Reported measurements

Researchers measured Th2CoB10 (Pbam, Z = 2, diffraction) and found that its unit cell volume is 264.3 Å³, or 10.16 Å³ per atom.